Simulation summary

[r2SCAN] tetragonal Cu₄O₃ [I4₁/amd, #141]: local spin moment on Cu = 0.57 Bohr magnetons; vs experiment: ordered moment 0.46 μB (single crystal, for Cu, single-crystal neutron diffraction)